DFT results

Formula  Space group  Case  Functional  Result  expt.
tetragonal Hg2GeSe4  No. 121  -  HSE06  calculated minimum vertical gap between the valence and conduction bands 1.38 eV  Hg2GeSe4 (I-4): band gap 1.17 eV (powder, UV-vis diffuse reflectance)
tetragonal TaRu2Al  No. 123  -  PBEsol  room-temperature resistivity 11.1 μΩ-cm  -
trigonal Ba3Tb8C4Cl14  No. 147  -  r2SCAN+rVV10  bulk modulus B 26 GPa  -
zircon (ZrSiO4)  -  -1.5% biaxial strain in the (100) plane  PW91  electron effective mass m* 2.96 m_0  -
A-type Y2O3  P-3m1  -  SevenNet-0 (machine-learned potential)  volume per atom 13.9 Å³ per atom  Y2O3 (Ia-3): volume 14.87 Å³/atom (diffraction)
α-tin monoxide  No. 129  freestanding sheet, 3 layers  r2SCAN+rVV10  cleavage energy Ecl 0.53 J m⁻²  -
Li9MgB9  P-6m2  -  r²SCAN  density 1.55 g/cm3; signed distance to the hull of all other phases (positive above) 31 meV per atom; E_coh per atom 3.96 eV per atom; density of states at the Fermi level 0.16 per eV per atom  -
tetragonal BaBiO2Br  No. 141  -  r2SCAN+rVV10  calculated band gap Eg 3.48 eV  -